First-principles data

Cu(AsF6)F (#74) by r²SCAN -> frequency-pressure slope of the highest phonon mode 0.3 cm-1/GPa, Gruneisen parameter of the highest phonon mode 0.00, K 9.9 GPa
MoNiP8 (#163) by r²SCAN -> frequency-pressure slope of the highest phonon mode 3.3 cm-1/GPa, Gruneisen parameter of the highest phonon mode 1.06, minimum of −∂ln ωi/∂ln V over modes with ωi ≥ 50 cm-1 0.4, K 146 GPa
YHf3N4 (#194) by r²SCAN -> frequency-pressure slope of the highest phonon mode 3.6 cm-1/GPa, Gruneisen parameter of the highest phonon mode 1.62, minimum of −∂ln ωi/∂ln V over modes with ωi ≥ 50 cm-1 1.39, K 242 GPa
calcio-olivine (calcium orthosilicate) by r²SCAN -> frequency-pressure slope of the highest phonon mode 6.2 cm-1/GPa, Gruneisen parameter of the highest phonon mode 0.64, minimum of −∂ln ωi/∂ln V over modes with ωi ≥ 50 cm-1 -2.5, K 97 GPa; vs measured: Ca2SiO4 (P21/c): bulk modulus 103 GPa (powder)
La4Rh3 (#220) by r²SCAN -> frequency-pressure slope of the highest phonon mode 1.7 cm-1/GPa, Gruneisen parameter of the highest phonon mode 0.80, minimum of −∂ln ωi/∂ln V over modes with ωi ≥ 50 cm-1 0.6, K 61 GPa
BaGd2PdO5 (#127) by r²SCAN -> frequency-pressure slope of the highest phonon mode 5.8 cm-1/GPa, Gruneisen parameter of the highest phonon mode 1.18, minimum of −∂ln ωi/∂ln V over modes with ωi ≥ 50 cm-1 0.63, K 141 GPa
CsCl-type MgRh (Pm-3m) by r²SCAN -> frequency-pressure slope of the highest phonon mode 3.8 cm-1/GPa, Gruneisen parameter of the highest phonon mode 1.70, minimum of −∂ln ωi/∂ln V over modes with ωi ≥ 50 cm-1 1.7, K 128 GPa
MoN (P63/mmc) by r²SCAN -> frequency-pressure slope of the highest phonon mode 3.2 cm-1/GPa, Gruneisen parameter of the highest phonon mode 1.95, minimum of −∂ln ωi/∂ln V over modes with ωi ≥ 50 cm-1 1.64, K 370 GPa; vs measured: MoN (P63mc): bulk modulus 360 GPa (polycrystal, ultrasonic velocities)
C15 LaRu2 by r²SCAN (remark: In frozen waves, with the same functional and other k-points, the mode nearest to the one at 20i cm⁻¹ lies at 44i, so that frequency is doubtful) -> frequency-pressure slope of the highest phonon mode 4.1 cm-1/GPa, Gruneisen parameter of the highest phonon mode 2.51, minimum of −∂ln ωi/∂ln V over modes with ωi ≥ 50 cm-1 -2.3, K 139 GPa
ordered Zr0.25Ti0.75N (#65) by r²SCAN -> frequency-pressure slope of the highest phonon mode 3.3 cm-1/GPa, Gruneisen parameter of the highest phonon mode 1.52, minimum of −∂ln ωi/∂ln V over modes with ωi ≥ 50 cm-1 1.22, K 281 GPa
SrGd2O4 (#227) by r²SCAN -> frequency-pressure slope of the highest phonon mode 5.9 cm-1/GPa, Gruneisen parameter of the highest phonon mode 1.21, minimum of −∂ln ωi/∂ln V over modes with ωi ≥ 50 cm-1 -1.3, K 111 GPa
MnCoGe (#156) by r²SCAN -> frequency-pressure slope of the highest phonon mode 3.4 cm-1/GPa, Gruneisen parameter of the highest phonon mode 1.47, minimum of −∂ln ωi/∂ln V over modes with ωi ≥ 50 cm-1 -0.9, K 125 GPa
LaYCu2O2Te2 (#99) by r²SCAN -> frequency-pressure slope of the highest phonon mode 5.1 cm-1/GPa, Gruneisen parameter of the highest phonon mode 0.87, minimum of −∂ln ωi/∂ln V over modes with ωi ≥ 50 cm-1 0.63, K 75 GPa
CrO(PO4) (#62) by r²SCAN+U -> frequency-pressure slope of the highest phonon mode 1.9 cm-1/GPa, Gruneisen parameter of the highest phonon mode 0.05, K 31 GPa
La4MnOS6 (P63mc) by r²SCAN -> frequency-pressure slope of the highest phonon mode 7.2 cm-1/GPa, Gruneisen parameter of the highest phonon mode 1.39, minimum of −∂ln ωi/∂ln V over modes with ωi ≥ 50 cm-1 0.36, K 73 GPa
Ga2(SO4)(TeO3)(OH)2 (#11) by r²SCAN+rVV10 -> frequency-pressure slope of the highest phonon mode 3.6 cm-1/GPa, Gruneisen parameter of the highest phonon mode 0.05, minimum of −∂ln ωi/∂ln V over modes with ωi ≥ 50 cm-1 -0.42, K 52 GPa
MgB7 (Imma) by r²SCAN -> frequency-pressure slope of the highest phonon mode 6.1 cm-1/GPa, Gruneisen parameter of the highest phonon mode 1.11, minimum of −∂ln ωi/∂ln V over modes with ωi ≥ 50 cm-1 0.41, K 188 GPa
MgMnO3 (R-3) by r²SCAN+U -> frequency-pressure slope of the highest phonon mode 4.6 cm-1/GPa, Gruneisen parameter of the highest phonon mode 1.20, minimum of −∂ln ωi/∂ln V over modes with ωi ≥ 50 cm-1 0.96, K 181 GPa
ordered HgSe0.8S0.2 (#160) by r²SCAN+rVV10 -> frequency-pressure slope of the highest phonon mode 6.5 cm-1/GPa, Gruneisen parameter of the highest phonon mode 1.42, minimum of −∂ln ωi/∂ln V over modes with ωi ≥ 50 cm-1 0.8, K 55 GPa
Hg3Se2S (#36) by r²SCAN+rVV10 -> frequency-pressure slope of the highest phonon mode 9.0 cm-1/GPa, Gruneisen parameter of the highest phonon mode 1.88, minimum of −∂ln ωi/∂ln V over modes with ωi ≥ 50 cm-1 1.1, K 56 GPa
chalcopyrite zinc germanium dinitride by r²SCAN -> frequency-pressure slope of the highest phonon mode 5.0 cm-1/GPa, Gruneisen parameter of the highest phonon mode 1.22, minimum of −∂ln ωi/∂ln V over modes with ωi ≥ 50 cm-1 0.42, K 188 GPa
LaRhSi (#198) by r²SCAN -> frequency-pressure slope of the highest phonon mode 5.2 cm-1/GPa, Gruneisen parameter of the highest phonon mode 1.43, minimum of −∂ln ωi/∂ln V over modes with ωi ≥ 50 cm-1 -0.2, K 106 GPa
Heusler LuPd2Sn by r²SCAN -> frequency-pressure slope of the highest phonon mode 2.1 cm-1/GPa, Gruneisen parameter of the highest phonon mode 2.00, minimum of −∂ln ωi/∂ln V over modes with ωi ≥ 50 cm-1 2.0, K 128 GPa
TaRu3 (#221) by r²SCAN -> frequency-pressure slope of the highest phonon mode 2.0 cm-1/GPa, Gruneisen parameter of the highest phonon mode 3.01, minimum of −∂ln ωi/∂ln V over modes with ωi ≥ 50 cm-1 2.8, K 298 GPa
La3Sb5O12 (#217) by r²SCAN -> frequency-pressure slope of the highest phonon mode 4.2 cm-1/GPa, Gruneisen parameter of the highest phonon mode 0.36, minimum of −∂ln ωi/∂ln V over modes with ωi ≥ 50 cm-1 0.06, K 58 GPa
hexagonal-diamond Ge (P63/mmc) by r²SCAN -> frequency-pressure slope of the highest phonon mode 4.3 cm-1/GPa, Gruneisen parameter of the highest phonon mode 1.03, minimum of −∂ln ωi/∂ln V over modes with ωi ≥ 50 cm-1 -1.2, K 71 GPa; vs measured: Ge (diamond, Fd-3m): bulk modulus 74.9 GPa (0 K)
BaPdTeO6 (#149) by r²SCAN -> frequency-pressure slope of the highest phonon mode 5.1 cm-1/GPa, Gruneisen parameter of the highest phonon mode 0.73, minimum of −∂ln ωi/∂ln V over modes with ωi ≥ 50 cm-1 -0.21, K 96 GPa
Ni3S4 (Fd-3m) by r²SCAN -> frequency-pressure slope of the highest phonon mode 7.3 cm-1/GPa, Gruneisen parameter of the highest phonon mode 1.78, minimum of −∂ln ωi/∂ln V over modes with ωi ≥ 50 cm-1 0.6, K 99 GPa
ordered Cd0.25Zn0.75Se (#215) by r²SCAN -> frequency-pressure slope of the highest phonon mode 6.8 cm-1/GPa, Gruneisen parameter of the highest phonon mode 2.03, minimum of −∂ln ωi/∂ln V over modes with ωi ≥ 50 cm-1 -1.7, K 61 GPa
La4O4Se3 (#38) by r²SCAN -> frequency-pressure slope of the highest phonon mode 5.7 cm-1/GPa, Gruneisen parameter of the highest phonon mode 0.97, minimum of −∂ln ωi/∂ln V over modes with ωi ≥ 50 cm-1 0.2, K 80 GPa
scheelite-type CaMoO4 (I41/a) by r²SCAN -> frequency-pressure slope of the highest phonon mode 2.9 cm-1/GPa, Gruneisen parameter of the highest phonon mode 0.27, minimum of −∂ln ωi/∂ln V over modes with ωi ≥ 50 cm-1 -0.01, K 84 GPa; vs measured: bulk modulus 80.17 GPa (tetragonal, single crystal, 298 K, Hill average of single-crystal constants, adiabatic, ultrasonic pulse)
TiV2C2 (Immm) by r²SCAN -> frequency-pressure slope of the highest phonon mode 3.3 cm-1/GPa, Gruneisen parameter of the highest phonon mode 0.99, minimum of −∂ln ωi/∂ln V over modes with ωi ≥ 50 cm-1 0.52, K 207 GPa